Calculated properties

crystal; symmetry; case; theory; remark; result; expt.
Cd3Li2SiAs4; C2; -; hybrid DFT (HSE06); -; calculated direct band gap 0.91 eV; -
LuSCl; Pmmn; -; HSE06 with spin-orbit coupling; -; calculated band gap 3.81 eV; -
CdPd2Lu; Fm-3m; -; DFT (r2SCAN); -; mean atomic volume 18.3 A^3/atom; -
Zn2HgSeTe2; I-4m2; -; DFT (PBEsol); -; "wavenumber of the lowest-lying optical phonon at the Brillouin zone centre (negative if imaginary) 27.83 1/cm; mean κ_lat (T = 300 K) 1.824 W m⁻¹ K⁻¹; basal-plane (⊥ c) lattice thermal conductivity at room temperature 2.229 W m⁻¹ K⁻¹; isotopically pure lattice thermal conductivity κ_pure at room temperature, averaged over x, y and z 1.844 W m⁻¹ K⁻¹"; -
Co2Mg5O7; C2/m; -; r2SCAN+U; -; "density ρ 4.42 g/cm^3; energy relative to competing phases 1 meV atom⁻¹"; -
rhombohedral CsGeBr3; R3m; gap: G0W0, wavelength: 1550, thickness: 500; r2SCAN+rVV10 with independent particles and G0W0's gap, at 1550 nm; -; "refractive index at 1550 nm (for photon energies below the direct gap) 2.17; optical birefringence at λ = 1550 nm (provided ħω is below the direct bandgap) 0.021"; -
AlB2-type NbB2; P6/mmm; -; MACE-MPA-0 (machine-learned potential); -; wavenumber of the lowest-lying optical phonon at the Brillouin zone centre (negative if imaginary) 354.4 1/cm; -
U2Mo3Ge4; P21/c; -; DFT (r2SCAN); -; "density ρ 10.81 g/cm^3; E_coh 5.14 eV atom⁻¹; electronic density of states at the Fermi level N(E_F) 0.72 per eV per atom"; -
MgCa2N2; I4/mmm; -; DFT (r2SCAN); -; "density ρ 2.60 g/cm^3; energy relative to competing phases 172 meV atom⁻¹; E_coh 3.89 eV atom⁻¹"; -
cubic K2CsSb; -; at 4.5 GPa; hybrid DFT (HSE06); -; calculated band gap 1.94 eV; K2CsSb (cubic, Fm-3m): band gap = 1.0 eV (p-type photocathode)
HgCs2I4; P21/m; -; r2SCAN+rVV10; -; magnetic moment per atom 0.00 μB per atom; -
ZrGeTe3Se; P21/m; -; DFT (r2SCAN); -; "smallest principal value of the conduction-band effective mass tensor 0.17 m_e; electron effective mass in the heaviest direction 1.57 m_e; electron effective mass for density of states calculations 0.35 m_e; energy separation to the next conduction band at the CBM 0.63 eV; smallest splitting between the lowest and next conduction bands near the conduction band minimum 0.52 eV; abs(E_c↑ − E_c↓) 0.00 eV"; -
Be2CaN2; I4/mcm; -; hybrid DFT (HSE06); -; "bulk modulus calculated with the HSE06 hybrid functional 121 GPa; shear modulus (HSE06) 69 GPa; HSE06 Young's modulus 174 GPa"; -
alpha-CdSO4; -; -; PBE+D3(BJ); -; "calculated maximum gap around the Fermi energy 2.959 eV; calculated ε(lowest unoccupied) − ε(highest occupied) 2.959 eV"; -
Ni2Ba2S; P63/mmc; -; DFT (r2SCAN); -; mean atomic volume 25.9 A^3/atom; -
Al2GaPSb2; Cm; -; DFT (PBEsol); doubtful; "average high-frequency dielectric constant 12.37; directionally averaged long-wavelength refractive index 3.517"; -
Be3PoBr4; P1; -; r2SCAN+rVV10; -; magnetic moment per atom 0.00 μB per atom; -
Hf2N2S; P-3m1; -; r2SCAN+rVV10; -; mean atomic volume 14.1 A^3/atom; -
MoVKO6; Cc; gap: HSE06, wavelength: 589, thickness: 500; r2SCAN with independent particles and HSE06's gap, at 589 nm; -; "refractive index at 589 nm (for photon energies below the direct gap) 2.26; optical birefringence at λ = 589 nm (provided ħω is below the direct bandgap) 0.228"; -
GeSi:Ga (50% Si, N_Ga = 10^19.5 cm⁻³, T_growth = 850 °C); -; -; HSE (25% exact exchange in Si, 33% in Ge) defect energies with mass action; an upper limit; log10 of the number of compensating elementary charges per cm³ 12; -
NaCl-type YSe; -; -; DFT (r2SCAN); -; "elastic modulus C44 16.37 GPa; Drude ħω_p (rms average over x, y and z) 6.458 eV; direction-averaged ρλ 10.74 10⁻¹⁶ Ω m²; polycrystalline Poisson's ratio ν (Hill average) 0.317; isotropic aggregate V_P 4.749 km s⁻¹; transverse acoustic velocity v_T in polycrystalline form 2.460 km s⁻¹"; -
VScSr2O6; C2/m; -; DFT (r2SCAN); -; static k value 150.7; -
MnNiS2; R-3m; -; DFT (r2SCAN); -; "maximum local magnetic moment 4.05 μB; magnetization 0.98 T"; -
HgAgRb2F6; I4/mmm; -; DFT (r2SCAN); -; "density ρ 5.47 g/cm^3; energy relative to competing phases 10 meV atom⁻¹; E_coh 3.12 eV atom⁻¹"; -
YPd2Sn; Fm-3m; -; optB88-vdW; -; bulk modulus B 106 GPa; -
Si; -; at 6 GPa; r2SCAN+rVV10; -; mean atomic volume 19.0 A^3/atom; Si (Fd-3m) at ambient pressure: volume = 20.02 Å³/atom (298 K, diffraction)
TiCs2O3; Cmcm; -; DFT (PBE); -; magnetic moment per atom 0.00 μB per atom; -
WTa2; I4/mmm; -; r2SCAN, for the best-conducting or the mean polarisation; -; lowest plasmon energy (best-conducting or mean polarization) 23.48 eV; -
Ga2AlN3; I-4m2; -; PBEsol on HSE06 bands + SOC; -; "directionally averaged electron mobility at room temperature 1218 cm² V⁻¹ s⁻¹; electron mobility perpendicular to the c axis at room temperature 1212 cm² V⁻¹ s⁻¹; μ_e,∥c (300 K) 1230 cm² V⁻¹ s⁻¹; hole mobility μ_h at room temperature (averaged over directions) 68.96 cm² V⁻¹ s⁻¹; μ_h in the basal plane at room temperature 72.74 cm² V⁻¹ s⁻¹; μ_h (∥ c, 300 K) 61.40 cm² V⁻¹ s⁻¹"; -
half-Heusler PtYSb; -; -; DFT (PBEsol); -; "polycrystalline Poisson's ratio ν (Hill average) 0.293; isotropic aggregate V_P 4.327 km s⁻¹; transverse acoustic velocity v_T in polycrystalline form 2.342 km s⁻¹; θ_D from the mean sound velocity 272.9 K"; longitudinal speed of sound = 4.409 km/s (polycrystal, 92.4% dense, ultrasonic pulse echo), transverse speed of sound = 2.512 km/s (polycrystal, 92.4% dense, ultrasonic pulse echo), Debye temperature = 283 K (polycrystal, 92.4% dense, from elastic constants, from ultrasonic pulse-echo speeds of sound)
AuAgCl4; C2/c; -; optB86b-vdW; -; formation energy per atom -0.52 eV atom⁻¹; -
Y2B3C2; Cmmm; -; r2SCAN+rVV10; -; "α_sol (flat surface) 53 %; plasmonic quality factor −ε_1/ε_2 at 633 nm 0.00; reflectance R at λ = 633 nm 37 %; visible light transmission (VLT) at 10 nm film thickness 51 %; reflectivity difference ΔR between polarisations at λ = 633 nm 18 points; ratio of the two largest principal plasma energies (smaller/larger) 0.83"; -